## Mg$_3$Ni$_3$Al$_2$ (P4/mmm)
r2SCAN, quasi-harmonic to first order, at constant pressure, with the electrons' part, if any results
C$_P$ (r²SCAN, T = 300 K): 186.4 J/(mol K)

## Er$_2$Ni$_2$Al (Immm)
r²SCAN results
E$_{hull}$: 0.0 meV/atom
total density of states (TDOS) at E$_F$: 0.54 per eV per atom
γ$_{bare}$: 6.40 mJ/(mol K²)
mass per unit volume: 8.84 g/cm3

## V$_2$Cr$_4$Si$_5$ (Ibam)
r²SCAN results
E$_{hull}$: 3 meV/atom
E$_{coh}$ per atom: 4.59 eV atom⁻¹
total density of states (TDOS) at E$_F$: 0.56 per eV per atom
γ$_{bare}$: 14.6 mJ/(mol K²)
mass per unit volume: 5.58 g/cm3

## Rb6H5Cl (C2/m)
r2SCAN+rVV10 results
isochoric heat capacity C$_V$ at T = 50 K: 121 J/(mol K)
isochoric heat capacity C$_V$ at T = 100 K: 161 J/(mol K)
isochoric heat capacity C$_V$ at T = 200 K: 209 J/(mol K)
isochoric heat capacity C$_V$ at T = 298 K: 244 J/(mol K)
isochoric heat capacity C$_V$ at T = 600 K: 282 J/(mol K)
isochoric heat capacity C$_V$ at T = 1000 K: 293 J/(mol K)

## Sr$_2$SiTe$_2$Se$_2$ (P2$_1$/m)
a learned potential, harmonic, on a structure that the potential relaxed and DFT didn't results
ω$_{upper}$/ω$_{lower}$ of the lowest phonon gap (MLIP, 1 if none): 1.17
zero-point energy from a machine-learned potential: 26.7 meV/atom
MLIP vibrational entropy S$_{vib}$ at 298 K: 289.1 J/(mol K)

## Nb$_4$VW$_5$ (P4/mmm)
r²SCAN results
E$_{hull}$: 48 meV/atom
E$_{coh}$ per atom: 7.04 eV atom⁻¹
total density of states (TDOS) at E$_F$: 0.66 per eV per atom
γ$_{bare}$: 15.5 mJ/(mol K²)
mass per unit volume: 13.63 g/cm3
spin-orbit-corrected formation energy per atom: -0.009 eV atom⁻¹

## a-Si$_{0.68}$Y$_{0.2}$B$_{0.12}$O$_{0.566}$N$_{0.849}$
r2SCAN+rVV10 results
remark: a learned potential made the glass
lattice vibrational entropy at 300 K: 1.56 k_B per atom
zero point energy E$_{ZP}$: 103 meV/atom

## Ag$_3$ScF$_7$ (Cm)
r²SCAN results
E$_{hull}$: 43 meV/atom
E$_{coh}$ per atom: 4.01 eV atom⁻¹
total density of states (TDOS) at E$_F$: 0.54 per eV per atom
γ$_{bare}$: 13.9 mJ/(mol K²)
mass per unit volume: 5.39 g/cm3

## a-Si$_{82}$H$_{18}$ (ρ = 2.229 g/cm³)
r2SCAN+rVV10 results
remark: a learned potential made the glass
lattice vibrational entropy at 300 K: 2.16 k_B per atom
zero point energy E$_{ZP}$: 85.7 meV/atom

## CuBe3AlO5 (R3m)
r2SCAN, harmonic results
upper-to-lower edge frequency ratio of the lowest phonon band gap (r2SCAN, 1 if no gap): 1
vibrational zero-point energy at the r²SCAN level: 100.6 meV/atom
r²SCAN-calculated S$_{vib}$ at 298 K: 103 J/(mol K)

## MnCu$_3$Au$_3$ (P6$_3$/m)
r²SCAN results
E$_{hull}$: 97 meV/atom
E$_{coh}$ per atom: 3.65 eV atom⁻¹
total density of states (TDOS) at E$_F$: 0.31 per eV per atom
γ$_{bare}$: 5.18 mJ/(mol K²)
mass per unit volume: 13.37 g/cm3
spin-orbit-corrected formation energy per atom: -0.065 eV atom⁻¹

## InSn4Te5 (Immm)
r2SCAN+rVV10 results
E$_{hull}$: 17 meV/atom
E$_{coh}$ per atom: 3.20 eV atom⁻¹
total density of states (TDOS) at E$_F$: 0.25 per eV per atom
γ$_{bare}$: 5.9 mJ/(mol K²)
mass per unit volume: 6.52 g/cm3
spin-orbit-corrected formation energy per atom: -0.286 eV atom⁻¹

## TmPdZn (Pnma)
r²SCAN results
E$_{hull}$: 0.0 meV/atom
total density of states (TDOS) at E$_F$: 0.41 per eV per atom
γ$_{bare}$: 2.91 mJ/(mol K²)
mass per unit volume: 10.13 g/cm3

## TiFeIrGa (F$\bar{4}$3m), (1 1 0) facet, film thickness 8.4 Å
PBEsol+DMFT results
linear specific heat coefficient γ: 22.332 mJ/(mol K²)

## TlCrF4 (C2/c)
r2SCAN+U results
vibrational entropy S$_{vib}$ at T = 50 K: 30.0 J/(mol K)
vibrational entropy S$_{vib}$ at T = 100 K: 67.8 J/(mol K)
vibrational entropy S$_{vib}$ at T = 200 K: 130.2 J/(mol K)
vibrational entropy S$_{vib}$ at T = 298 K: 177.6 J/(mol K)
vibrational entropy S$_{vib}$ at T = 600 K: 273.0 J/(mol K)
vibrational entropy S$_{vib}$ at T = 1000 K: 347.4 J/(mol K)

## BaGaPO (P3m1)
r²SCAN results
isochoric heat capacity C$_V$ at T = 50 K: 26.4 J/(mol K)
isochoric heat capacity C$_V$ at T = 100 K: 52.0 J/(mol K)
isochoric heat capacity C$_V$ at T = 200 K: 78.4 J/(mol K)
isochoric heat capacity C$_V$ at T = 298 K: 88.4 J/(mol K)
isochoric heat capacity C$_V$ at T = 600 K: 96.8 J/(mol K)
isochoric heat capacity C$_V$ at T = 1000 K: 98.8 J/(mol K)

## Pb$_2$SnO$_4$ (P4$_2$/mbc)
r²SCAN results
isochoric heat capacity C$_V$ at T = 50 K: 43.4 J/(mol K)
isochoric heat capacity C$_V$ at T = 100 K: 76.3 J/(mol K)
isochoric heat capacity C$_V$ at T = 200 K: 121.1 J/(mol K)
isochoric heat capacity C$_V$ at T = 298 K: 143.5 J/(mol K)
isochoric heat capacity C$_V$ at T = 600 K: 165.2 J/(mol K)
isochoric heat capacity C$_V$ at T = 1000 K: 171.5 J/(mol K)

## Sc$_3$FeC$_4$ (Immm)
r²SCAN results
isochoric heat capacity C$_V$ at T = 50 K: 8.0 J/(mol K)
isochoric heat capacity C$_V$ at T = 100 K: 44.8 J/(mol K)
isochoric heat capacity C$_V$ at T = 200 K: 109.6 J/(mol K)
isochoric heat capacity C$_V$ at T = 298 K: 144.8 J/(mol K)
isochoric heat capacity C$_V$ at T = 600 K: 181.6 J/(mol K)
isochoric heat capacity C$_V$ at T = 1000 K: 192.8 J/(mol K)

## La$_2$Pd$_3$AuSi$_4$ (P$\bar{4}$m2)
r²SCAN results
E$_{hull}$: 14 meV/atom
E$_{coh}$ per atom: 5.11 eV atom⁻¹
total density of states (TDOS) at E$_F$: 0.40 per eV per atom
γ$_{bare}$: 9.4 mJ/(mol K²)
mass per unit volume: 8.08 g/cm3
spin-orbit-corrected formation energy per atom: -0.890 eV atom⁻¹

## Cu2GeS3 (Imm2)
GGA-PBEsol results
lowest ω$_{opt}$(Γ) (< 0 if imaginary): 66.79 cm-1
mean coefficient of linear thermal expansion at T = 300 K: 8.770 10⁻⁶/K
thermodynamic Grüneisen parameter γ$_{th}$ at 300 K: 1.071
C$_p$ at 300 K: 136.98 J/(mol K)
entropy at 298.15 K: 183.96 J/(mol K)
expt.: Cu2GeS3 (Cc): standard entropy = 190.3 J/(mol K) (298 K, EMF with Cu4RbCl3I2 solid electrolyte); Cu2GeS3 (high-temperature cubic, F-43m): linear thermal expansion coefficient = 7.2 10⁻⁶/K (polycrystal); Cu2GeS3 (high-temperature, F-43m): heat capacity = 151 J/(mol K) (300 K)

## Hf$_2$MnIn (P4/mmm)
PBEsol+DMFT results
linear specific heat coefficient γ: 4.764 mJ/(mol K²)

## Na$_5$Gd$_4$Si$_4$O$_{16}$F (I$\bar{4}$)
r²SCAN results
isochoric heat capacity C$_V$ at T = 50 K: 102 J/(mol K)
isochoric heat capacity C$_V$ at T = 100 K: 270 J/(mol K)
isochoric heat capacity C$_V$ at T = 200 K: 459 J/(mol K)
isochoric heat capacity C$_V$ at T = 298 K: 558 J/(mol K)
isochoric heat capacity C$_V$ at T = 600 K: 681 J/(mol K)
isochoric heat capacity C$_V$ at T = 1000 K: 720 J/(mol K)

## amorphous 41.8Al$_2$O$_3$–58.2GeO$_2$ (mol%)
r2SCAN+rVV10 results
remark: a learned potential made the glass
lattice vibrational entropy at 300 K: 1.85 k_B per atom
zero point energy E$_{ZP}$: 85.7 meV/atom

## Cs$_2$NbF$_6$ (P$\bar{3}$m1)
r²SCAN results
isochoric heat capacity C$_V$ at T = 50 K: 83.7 J/(mol K)
isochoric heat capacity C$_V$ at T = 100 K: 135.0 J/(mol K)
isochoric heat capacity C$_V$ at T = 200 K: 181.8 J/(mol K)
isochoric heat capacity C$_V$ at T = 298 K: 200.7 J/(mol K)
isochoric heat capacity C$_V$ at T = 600 K: 217.8 J/(mol K)
isochoric heat capacity C$_V$ at T = 1000 K: 222.3 J/(mol K)